## rhombohedral AlBNAs (R3m), biaxial ε∥ = -3%, (0001) plane
revPBE results
ΔE vs. the undeformed cell: 28.81 meV/atom
mean in-plane stress (negative in compression): -12.53 GPa

## tetragonal LaLu5Ru2Rh2 (P4mm)
r²SCAN results
remark: the magnetic order is undecided
largest atomic magnetic moment: 0.06 Bohr magnetons
saturation magnetization: 0.02 T
abs((N_↑ − N_↓)/(N_↑ + N_↓)) at EF: 27 %
FM stabilisation energy against the most favourable competing order: 3 meV per magnetic atom

## orthorhombic Be2Ru(CN)6 (Immm)
r2SCAN, of the electrons alone, at long wavelengths results
double refraction: 0.095
optical index n: 1.623

## rhombohedral Ga2O3 (R3m)
r2SCAN+rVV10 results
V/N: 10.1 Å³/atom
expt.: Ga2O3 (C2/m): volume 10.44 Å³/atom (273 K, diffraction)